DFT results

| Crystal | Space group | Functional | Remark | Result | lab value |
|---|---|---|---|---|---|
| Ag2GaSbTe4 | Fmm2 | r2SCAN+rVV10 | - | energy above the hull (EAH) 99 meV/atom; energy of cohesion 2.88 eV atom⁻¹; electronic density of states at the Fermi level N(E_F) 0.03 per eV per atom; band-structure Sommerfeld coefficient γ_band 0.56 mJ/(mol K²); theoretical density 6.03 g/cm3; DFT+SOC formation energy -0.100 eV atom⁻¹ | - |
| intermetallic Sr2YRh4Sn3 | P-4m2 | r2SCAN | - | energy above the hull (EAH) 19 meV/atom; energy of cohesion 4.66 eV atom⁻¹; electronic density of states at the Fermi level N(E_F) 0.48 per eV per atom; band-structure Sommerfeld coefficient γ_band 11.2 mJ/(mol K²); theoretical density 7.50 g/cm3; DFT+SOC formation energy -0.729 eV atom⁻¹ | - |
| intermetallic MgPd6Cu2 | P-3m1 | r2SCAN | - | energy above the hull (EAH) 58 meV/atom; energy of cohesion 4.01 eV atom⁻¹; electronic density of states at the Fermi level N(E_F) 0.79 per eV per atom; band-structure Sommerfeld coefficient γ_band 16.83 mJ/(mol K²); theoretical density 10.17 g/cm3 | - |
| intermetallic Sr2Pd3Al5 | Ibam | r2SCAN | - | energy above the hull (EAH) 61 meV/atom; energy of cohesion 4.04 eV atom⁻¹; electronic density of states at the Fermi level N(E_F) 0.42 per eV per atom; band-structure Sommerfeld coefficient γ_band 10.0 mJ/(mol K²); theoretical density 5.16 g/cm3 | - |
| RhSe2 | Pnnm | r2SCAN | - | energy above the hull (EAH) 66 meV/atom; energy of cohesion 3.95 eV atom⁻¹; electronic density of states at the Fermi level N(E_F) 0.79 per eV per atom; band-structure Sommerfeld coefficient γ_band 5.58 mJ/(mol K²); theoretical density 7.49 g/cm3 | RhSe2 (pyrite, Pa-3): density 8.03 g/cm³ (powder, experimental density) |
| BaPtP | P213 | r2SCAN | - | energy above the hull (EAH) 0.0 meV/atom; energy of cohesion 4.96 eV atom⁻¹; electronic density of states at the Fermi level N(E_F) 0.31 per eV per atom; band-structure Sommerfeld coefficient γ_band 2.19 mJ/(mol K²); theoretical density 8.51 g/cm3; DFT+SOC formation energy -1.239 eV atom⁻¹ | Sommerfeld coefficient 2.7 mJ/(mol K²) (from 2.0 to 3.2 K, from the heat capacity, on a polycrystal) |
| La2NTe | P4/nmm | r2SCAN+rVV10 | - | energy above the hull (EAH) 0.0 meV/atom; energy of cohesion 5.70 eV atom⁻¹; electronic density of states at the Fermi level N(E_F) 0.45 per eV per atom; band-structure Sommerfeld coefficient γ_band 4.28 mJ/(mol K²); theoretical density 6.61 g/cm3; DFT+SOC formation energy -1.753 eV atom⁻¹ | - |
| intermetallic Sc2NiPt3 | Cmmm | r2SCAN | - | energy above the hull (EAH) 0.0 meV/atom; energy of cohesion 6.04 eV atom⁻¹; electronic density of states at the Fermi level N(E_F) 0.34 per eV per atom; band-structure Sommerfeld coefficient γ_band 4.80 mJ/(mol K²); theoretical density 13.05 g/cm3; DFT+SOC formation energy -1.058 eV atom⁻¹ | - |
| intermetallic Ba4SrIn5Sn | P-6m2 | r2SCAN | - | energy above the hull (EAH) 50 meV/atom; energy of cohesion 2.92 eV atom⁻¹; electronic density of states at the Fermi level N(E_F) 0.31 per eV per atom; band-structure Sommerfeld coefficient γ_band 7.9 mJ/(mol K²); theoretical density 5.66 g/cm3; DFT+SOC formation energy -0.633 eV atom⁻¹ | - |
| intermetallic Ba4Ag3Ga | Pmm2 | r2SCAN | - | energy above the hull (EAH) 34 meV/atom; energy of cohesion 2.74 eV atom⁻¹; electronic density of states at the Fermi level N(E_F) 0.65 per eV per atom; band-structure Sommerfeld coefficient γ_band 12.32 mJ/(mol K²); theoretical density 5.41 g/cm3 | - |
| Ti2VCo | Fm-3m | r2SCAN | - | energy above the hull (EAH) 54 meV/atom; energy of cohesion 4.85 eV atom⁻¹; electronic density of states at the Fermi level N(E_F) 0.79 per eV per atom; band-structure Sommerfeld coefficient γ_band 7.48 mJ/(mol K²); theoretical density 5.95 g/cm3 | - |
| BaAuSi3 | I4mm | r2SCAN | - | energy above the hull (EAH) 65 meV/atom; energy of cohesion 4.28 eV atom⁻¹; electronic density of states at the Fermi level N(E_F) 0.23 per eV per atom; band-structure Sommerfeld coefficient γ_band 2.75 mJ/(mol K²); theoretical density 6.74 g/cm3; DFT+SOC formation energy -0.403 eV atom⁻¹ | - |
| AgBrCl | Cm | r2SCAN+rVV10 | - | energy above the hull (EAH) 31 meV/atom; energy of cohesion 2.42 eV atom⁻¹; electronic density of states at the Fermi level N(E_F) 0.23 per eV per atom; band-structure Sommerfeld coefficient γ_band 1.59 mJ/(mol K²); theoretical density 4.84 g/cm3 | - |
| intermetallic V3Cr3Sn2 | R32 | r2SCAN | - | energy above the hull (EAH) 98 meV/atom; energy of cohesion 3.87 eV atom⁻¹; electronic density of states at the Fermi level N(E_F) 0.34 per eV per atom; band-structure Sommerfeld coefficient γ_band 6.48 mJ/(mol K²); theoretical density 6.95 g/cm3; DFT+SOC formation energy 0.002 eV atom⁻¹ | - |
| intermetallic Ti2NiRh5 | Pbam | r2SCAN | - | energy above the hull (EAH) 3 meV/atom; energy of cohesion 5.79 eV atom⁻¹; electronic density of states at the Fermi level N(E_F) 0.69 per eV per atom; band-structure Sommerfeld coefficient γ_band 12.96 mJ/(mol K²); theoretical density 10.25 g/cm3 | - |
| Y2TiRuSi2 | P-4m2 | r2SCAN | - | energy above the hull (EAH) 64 meV/atom; energy of cohesion 5.57 eV atom⁻¹; electronic density of states at the Fermi level N(E_F) 0.51 per eV per atom; band-structure Sommerfeld coefficient γ_band 7.20 mJ/(mol K²); theoretical density 5.48 g/cm3 | - |
| Sc5Mg2 | I4/mmm | r2SCAN | - | energy above the hull (EAH) 29 meV/atom; energy of cohesion 3.36 eV atom⁻¹; electronic density of states at the Fermi level N(E_F) 0.45 per eV per atom; band-structure Sommerfeld coefficient γ_band 7.35 mJ/(mol K²); theoretical density 2.66 g/cm3 | - |
| ScHfAu2 | P4/mmm | r2SCAN | - | energy above the hull (EAH) 83 meV/atom; energy of cohesion 4.95 eV atom⁻¹; electronic density of states at the Fermi level N(E_F) 0.86 per eV per atom; band-structure Sommerfeld coefficient γ_band 8.12 mJ/(mol K²); theoretical density 13.22 g/cm3; DFT+SOC formation energy -0.676 eV atom⁻¹ | - |
| intermetallic MgHf2Ir2 | P4/mbm | r2SCAN | - | energy above the hull (EAH) 56 meV/atom; energy of cohesion 6.52 eV atom⁻¹; electronic density of states at the Fermi level N(E_F) 0.53 per eV per atom; band-structure Sommerfeld coefficient γ_band 6.20 mJ/(mol K²); theoretical density 13.64 g/cm3; DFT+SOC formation energy -0.788 eV atom⁻¹ | - |
| intermetallic SrRh2Al5 | Immm | r2SCAN | - | energy above the hull (EAH) 42 meV/atom; energy of cohesion 4.54 eV atom⁻¹; electronic density of states at the Fermi level N(E_F) 0.43 per eV per atom; band-structure Sommerfeld coefficient γ_band 8.08 mJ/(mol K²); theoretical density 4.77 g/cm3 | - |
| intermetallic Ba2AgZn7 | P-4m2 | r2SCAN | - | energy above the hull (EAH) 74 meV/atom; energy of cohesion 1.91 eV atom⁻¹; electronic density of states at the Fermi level N(E_F) 0.65 per eV per atom; band-structure Sommerfeld coefficient γ_band 15.3 mJ/(mol K²); theoretical density 6.27 g/cm3 | - |
| intermetallic Mg4AuGa | R-3m | r2SCAN | - | energy above the hull (EAH) 74 meV/atom; energy of cohesion 2.46 eV atom⁻¹; electronic density of states at the Fermi level N(E_F) 0.36 per eV per atom; band-structure Sommerfeld coefficient γ_band 5.04 mJ/(mol K²); theoretical density 4.57 g/cm3; DFT+SOC formation energy -0.285 eV atom⁻¹ | - |
| NiPt2Te6 | C2/m | r2SCAN+rVV10 | - | energy above the hull (EAH) 35 meV/atom; energy of cohesion 3.91 eV atom⁻¹; electronic density of states at the Fermi level N(E_F) 0.32 per eV per atom; band-structure Sommerfeld coefficient γ_band 6.75 mJ/(mol K²); theoretical density 8.63 g/cm3; DFT+SOC formation energy -0.319 eV atom⁻¹ | - |
| yttrium palladium germanide Y3Pd20Ge6 | Fm-3m | r2SCAN | - | energy above the hull (EAH) 11 meV/atom; energy of cohesion 4.74 eV atom⁻¹; electronic density of states at the Fermi level N(E_F) 0.38 per eV per atom; band-structure Sommerfeld coefficient γ_band 26.1 mJ/(mol K²); theoretical density 9.86 g/cm3 | - |
| Ca2Pd4GeP3 | P-4m2 | r2SCAN | - | energy above the hull (EAH) 96 meV/atom; energy of cohesion 4.26 eV atom⁻¹; electronic density of states at the Fermi level N(E_F) 0.50 per eV per atom; band-structure Sommerfeld coefficient γ_band 11.7 mJ/(mol K²); theoretical density 6.37 g/cm3 | - |
| terbium gold aluminum silicide Tb2AuAl6Si4 | R-3m | r2SCAN | 4f levels left out | energy above the hull (EAH) 0.0 meV/atom; electronic density of states at the Fermi level N(E_F) 0.22 per eV per atom; band-structure Sommerfeld coefficient γ_band 6.8 mJ/(mol K²); theoretical density 5.13 g/cm3; DFT+SOC formation energy -0.447 eV atom⁻¹ | - |
| barium rhodium iridium boride Ba2Rh3Ir2B4 | Fmmm | r2SCAN | - | energy above the hull (EAH) 7 meV/atom; energy of cohesion 5.96 eV atom⁻¹; electronic density of states at the Fermi level N(E_F) 0.41 per eV per atom; band-structure Sommerfeld coefficient γ_band 10.6 mJ/(mol K²); theoretical density 10.07 g/cm3; DFT+SOC formation energy -0.547 eV atom⁻¹ | - |
| yttrium gold sulfide Y7Au2S2 | Imm2 | r2SCAN | - | energy above the hull (EAH) 97 meV/atom; energy of cohesion 4.91 eV atom⁻¹; electronic density of states at the Fermi level N(E_F) 0.51 per eV per atom; band-structure Sommerfeld coefficient γ_band 13.2 mJ/(mol K²); theoretical density 6.46 g/cm3; DFT+SOC formation energy -1.144 eV atom⁻¹ | - |
| NiPd2Pt6 | C2/m | r2SCAN | - | energy above the hull (EAH) 13 meV/atom; energy of cohesion 5.27 eV atom⁻¹; electronic density of states at the Fermi level N(E_F) 1.16 per eV per atom; band-structure Sommerfeld coefficient γ_band 24.57 mJ/(mol K²); theoretical density 17.96 g/cm3; DFT+SOC formation energy -0.051 eV atom⁻¹ | - |
| barium bismuth iron oxide Ba3Bi2FeO9 | P-3m1 | r2SCAN+U | - | energy above the hull (EAH) 12 meV/atom; electronic density of states at the Fermi level N(E_F) 0.08 per eV per atom; band-structure Sommerfeld coefficient γ_band 2.7 mJ/(mol K²); theoretical density 7.64 g/cm3; DFT+SOC formation energy -2.072 eV atom⁻¹ | - |
| calcium lanthanum tin carbide CaLa2SnC | P4/mmm | r2SCAN | - | energy above the hull (EAH) 5 meV/atom; energy of cohesion 4.75 eV atom⁻¹; electronic density of states at the Fermi level N(E_F) 0.16 per eV per atom; band-structure Sommerfeld coefficient γ_band 1.85 mJ/(mol K²); theoretical density 5.44 g/cm3; DFT+SOC formation energy -0.592 eV atom⁻¹ | - |
| intermetallic CuAu4Zn2Sn | R-3m | r2SCAN | - | energy above the hull (EAH) 75 meV/atom; energy of cohesion 3.07 eV atom⁻¹; electronic density of states at the Fermi level N(E_F) 0.29 per eV per atom; band-structure Sommerfeld coefficient γ_band 5.44 mJ/(mol K²); theoretical density 13.22 g/cm3; DFT+SOC formation energy -0.095 eV atom⁻¹ | - |